Computed values

Crystal & Symmetry & System & lab value & Functional & Remark & Result \\
\hline
orthorhombic Na₆Fe₂(CO₃)₄(SO₄) & Fddd, orthorhombic & - & Na6Fe2(CO3)4(SO4) (Fd-3): volume = 11.73 Å³/atom (diffraction) & r2SCAN+U & - & V/N 12 Å³ per atom \\
Sr2MgZn4Sn3 & P-4m2 & (112) surface, ending in ZnSn over Sr2MgZn2Sn & - & r2SCAN & - & specific surface energy 0.7 J m⁻² \\
ZnCd3SSe2Te & Cm & - & - & PET-OMat-S (machine-learned potential) & - & lowest optical-branch frequency at the BZ center (negative for an imaginary mode) 32.49 1/cm \\
Ta3Ni on amorphous HfO2 & - & - & - & r2SCAN with HSE06 band edges & a learned potential made the glass; doubtful & p-type Schottky barrier height 4.022 eV \\
hexagonal Sc₃RuGa₃Ge₂ (scandium ruthenium gallium germanide) & P-62m, hexagonal & - & - & PBEsol & - & lowest optical-branch frequency at the BZ center (negative for an imaginary mode) 109.6 1/cm; phonon resistivity ρ_ph perpendicular to c at T = 300 K 56.79 uOhm cm; phonon-limited electrical resistivity ρ_c at 300 K 36.28 uOhm cm; λ_ep 0.239; electron MFP at 300 K 7.161 nm \\
tetragonal Ni-Pt compound NiPt & P4/nmm, tetragonal & - & - & r2SCAN & - & ω_p 6.66 eV; root-mean-square Fermi velocity 5.41 ×10⁵ m/s; λ × ρ_0 7.02 ×10⁻¹⁶ Ω m²; lowest plasma frequency ω_p 5.76 eV; largest principal plasma frequency 7.07 eV; ρ × λ (best axis) 6.47 ×10⁻¹⁶ Ω m² \\
a-As₄₂Se₅₈ & - & - & - & r2SCAN+rVV10 & a learned potential made the glass & harmonic vibrational heat capacity per unit mass at 100 K 0.225 J/(g K); harmonic vibrational heat capacity per unit mass at 150 K 0.269 J/(g K); harmonic vibrational heat capacity per unit mass at 200 K 0.289 J/(g K); harmonic vibrational heat capacity per unit mass at 250 K 0.300 J/(g K); harmonic vibrational heat capacity per unit mass at 300 K 0.307 J/(g K); harmonic vibrational heat capacity per unit mass at 400 K 0.314 J/(g K) \\
rhombohedral Zn₃Al₉S₁₆ (zinc aluminum sulfide) & R3m, rhombohedral & - & - & r2SCAN & - & Al–S nearest-neighbor distance 2.29 Å; Zn–S nearest-neighbor distance 2.32 Å \\
trigonal Bi₂Sn₂TeS₄ & P-3m1, trigonal & - & - & HSE06+D3 & - & V/N 26 Å³ per atom \\
tetragonal ordered FeCo₂Al₀.₅Ga₀.₅ & P4/mmm, tetragonal & 1 + 1 superlattice & - & PBEsol & - & enthalpy of formation -0.3 eV atom⁻¹ \\
rhombohedral Hf₂Al₄Si₂C₇ & R-3m, rhombohedral & - & - & r2SCAN & - & modulus of rigidity 149 GPa; Young's modulus (Y) 358 GPa \\
α-BeH₂ & Ibam, orthorhombic & - & - & LAK & - & bulk modulus B 26 GPa \\
hexagonal Ta₂WNbP₄ (tantalum tungsten niobium phosphide) & P-6m2, hexagonal & - & - & PBEsol & - & lowest optical-branch frequency at the BZ center (negative for an imaginary mode) 104.5 1/cm; phonon resistivity ρ_ph perpendicular to c at T = 300 K 24.03 uOhm cm; phonon-limited electrical resistivity ρ_c at 300 K 21.22 uOhm cm; λ_ep 0.222; electron MFP at 300 K 11.35 nm \\
rhombohedral Mg₂InSbO₆ & R3, rhombohedral & - & - & r2SCAN & - & stiffness coefficient c15 -4.7 GPa \\
triclinic C₁₀H₂₄Mn₂O₁₄ & P-1, triclinic & - & - & r2SCAN+rVV10 & - & V/N 9 Å³ per atom \\
VCdBr4 & C2/m & spins parallel & - & DSH & - & theoretical energy gap 4.1 eV \\
monoclinic Sr-Ag-Sn compound Sr₃Ag₂Sn₄ & C2/m, monoclinic & - & - & r2SCAN & - & ω_p 3.06 eV; root-mean-square Fermi velocity 5.18 ×10⁵ m/s; λ × ρ_0 28.9 ×10⁻¹⁶ Ω m²; lowest plasma frequency ω_p 1.84 eV; largest principal plasma frequency 3.63 eV; ρ × λ (best axis) 20.5 ×10⁻¹⁶ Ω m² \\
MnTe & F-43m & (110) surface & - & r2SCAN+rVV10 & - & specific surface energy 0.5 J m⁻² \\
C22H28N2O4 & P-1 & - & - & r2SCAN+rVV10 & - & stiffness coefficient c45 -0.1 GPa; stiffness coefficient c46 2.3 GPa; stiffness coefficient c56 -3.7 GPa \\
orthorhombic La-Y-In compound La₄Y₃In₄ & Immm, orthorhombic & - & - & r2SCAN & - & modulus of rigidity 24.5 GPa; Young's modulus (Y) 62.9 GPa; transverse contraction ratio 0.28; density ρ 6.17 g/cm^3; hydrostatic bulk modulus 47.4 GPa; A_U 0.31 \\
orthorhombic B₇N₃P₃As & Imm2, orthorhombic & - & - & HSE06 & - & cell parameter a 2.958 Å; cell parameter along the b axis 2.965 Å; cell parameter along the c axis 29.30 Å; density ρ 3.691 g/cm^3; mean NN distance 1.783 Å; shortest P–X distance (X in the first shell) 1.874 Å \\
tetragonal Y-Ru-Rh compound Y₃RuRh₂ & P4/mmm, tetragonal & - & - & r2SCAN & - & R at λ = 450 nm 37 %; R at λ = 550 nm 42 %; R at λ = 633 nm 51 %; R at λ = 650 nm 52 % \\
Ba2LaRuO6 & R-3 & +1% uniaxial strain along [11-20] & - & PET-OMat-S (machine-learned potential) & not the ground state & lowest optical-branch frequency at the BZ center (negative for an imaginary mode) 27.20 1/cm \\
rhombohedral Ca-Ag-In compound CaAgIn₂ & R3m, rhombohedral & - & - & WC & - & enthalpy of formation -0.3 eV atom⁻¹ \\
Ti₂AlC (0001) [P6₃/mmc] on a Cu₂ZnSiTe₄ (103) [I-42m] substrate & - & - & - & r2SCAN+rVV10 with HSE06 band edges & this method failed a lab check: a barrier's change between two metals on one substrate & n-type Schottky barrier height 0.27 eV; p-type Schottky barrier height 0.60 eV \\
cubic Sc₁₂Ni₆Si (scandium nickel silicide) & Im-3, cubic & - & - & r2SCAN & - & magnetic moment 0.0 μB/atom \\
cubic La₆Mg₂₃Te (lanthanum magnesium telluride) & Fm-3m, cubic & - & - & r2SCAN & - & N(E_F) with SOC 0.59 per eV per atom \\
orthorhombic BaWO₄ (barium tungsten oxide) & Cmcm, orthorhombic & - & - & r2SCAN & - & electron effective mass along [100] 0.47 mₑ; electron effective mass along [001] 1.0 mₑ; m_e*[010] 1.0 mₑ \\
cubic Sr-Au-Al compound SrAuAl & P2₁3, cubic & - & - & PBEsol + SOC & - & superconducting critical temperature T_c at μ* = 0.10 0.00 K; superconducting critical temperature T_c at μ* = 0.16 0.00 K \\
orthorhombic La₂CuAuZn₄Sn₂ & Amm2, orthorhombic & - & - & PBEsol & - & V/N 21 Å³ per atom \\
Li2CdSiS4 & Pmn21 & - & density = 2.88 g/cm³ (orthorhombic, X-ray density) & r2SCAN+rVV10 & - & density ρ 2.88 g/cm^3; ΔE vs. competing phases -31 meV/atom; cohesive energy (E_coh) 3.84 eV atom⁻¹ \\
orthorhombic CdPbCu₄O₆ (cadmium lead copper oxide) & Pmm2, orthorhombic & - & - & r2SCAN & - & density of states N(E) averaged over approximately E_F ± 0.4 eV 0.306 states/eV per atom \\